Simulation summary

Q: What does HSE06 give for CsTl(SeH)₂ (I4/m)?
A: The calculated energy gap is 2.55 eV.

Task: estimate the HSE06 result for MgNiPdAl (I4/mmm).
Answer: calculated energy gap 0.00 eV

Task: estimate the r²SCAN result for La₂Co₃Ge₅ (Ibam).
Answer: calculated energy gap 0.00 eV

Task: estimate the HSE06 result for CaAu2Sn7 (I4/mmm).
Answer: calculated energy gap 0.00 eV

Q: What does r2SCAN+rVV10 give for HfHTeCl (R3m)?
A: The calculated energy gap is 1.91 eV.

Task: estimate the evGW0@r2SCAN result for NaAgTa2N4 (C2) (C2 order).
Answer: calculated energy gap 2.64 eV

Task: estimate the r2SCAN+D3(BJ) result for InAlPAs (P3m1) (under uniaxial strain of +3% in the [1-100] direction, other dimensions fixed).
Answer: calculated energy gap 1.21 eV

Q: What does HSE06 give for Tl₂Ag₂GeTe₄ (Fmm2)?
A: The calculated energy gap is 0.54 eV.

Q: What does r²SCAN give for Sn₄Hg₂S₃Te₃ (Pm) (under 3 GPa pressure)?
A: The calculated energy gap is 0.57 eV.

Experimentally, CdAs2 (I4122) has a band gap of 1.0 eV (298 K).
Task: estimate the HSE06 result for CdAs₂ (I4₁22).
Answer: calculated energy gap 0.93 eV

Experimentally, YBi (Fm-3m) has a band gap of 0 eV (metallic, no gap).
Task: estimate the LDA result for rock-salt YBi.
Answer: calculated energy gap 0.00 eV

Q: What does r²SCAN give for Ca₂CmNbO₆ (Pc)?
A: The calculated energy gap is 3.49 eV.

Task: estimate the PBEsol+DMFT result for TiCoCuNi (F-43m) (at the lattice parameters of TiCoCuAl).
Answer: calculated energy gap 0.00 eV

Task: estimate the GW (G0W0 from r2SCAN) result for BeAs2 (C2/c).
Answer: calculated energy gap 1.21 eV

Task: estimate the HSE06 result for KHg(SCN)₃ (P2₁/m).
Answer: calculated energy gap 3.08 eV

Task: estimate the r²SCAN result for Ca₃Pt₄Zn₇ (C2/m).
Answer: calculated energy gap 0.00 eV

Q: What does HSE06 give for Hf4AuCu2Ga (R-3m)?
A: The calculated energy gap is 0.00 eV.

Task: estimate the HSE06 result for Sr₂HfNbO₆ (Fm-3m).
Answer: calculated energy gap 0.00 eV

Measurements on CuGaO2 (R-3m) find a band gap of 2.55 eV (powder, optical absorption).
Q: What does HSE06 give for delafossite CuGaO2 (R-3m)?
A: The calculated energy gap is 2.43 eV.

Task: estimate the HSE06 result for RhTe₆Cl₃ (R-3c).
Answer: calculated energy gap 1.69 eV

Task: estimate the PBEsol+D3(BJ) result for CuSnAsSb (R3m).
Answer: calculated energy gap 0.00 eV

Task: estimate the HSE06 result for Cs₂SnGe₃O₉ (P6₃/m).
Answer: calculated energy gap 4.70 eV

Q: What does HSE06 give for NaBaNdSi3O9 (P212121) (remark: 4f levels left out)?
A: The calculated energy gap is 6.63 eV.

Task: estimate the r2SCAN+SOC result for Li₂Cu (P4/mmm).
Answer: calculated energy gap 0.00 eV

Q: What does r²SCAN give for Bi2TiO5 (Cmc21)?
A: The calculated energy gap is 3.14 eV.

Task: estimate the HSE06 result for Cs₅CuBi₂ (R-3m).
Answer: calculated energy gap 1.10 eV

Q: What does r2SCAN+rVV10 give for C₁₃H₁₁IN₂O₄S (P-1)?
A: The calculated energy gap is 2.20 eV.

Task: estimate the HSE06 result for HgInBF₄ (C2/m).
Answer: calculated energy gap 1.00 eV

Q: What does r²SCAN give for CaMnCoGe₂ (I-4m2)?
A: The calculated energy gap is 0.00 eV.

Task: estimate the HSE06+D3 result for CF₂OS (P2₁/c).
Answer: calculated energy gap 5.01 eV

Task: estimate the HISS result for the (010) surface of HgZnS2 (Cm) (9.8 Å film).
Answer: calculated energy gap 2.61 eV

Q: What does HISS give for YCo2NiGa4 (R-3m) (-1% uniaxial strain along [0001])?
A: The calculated energy gap is 0.00 eV.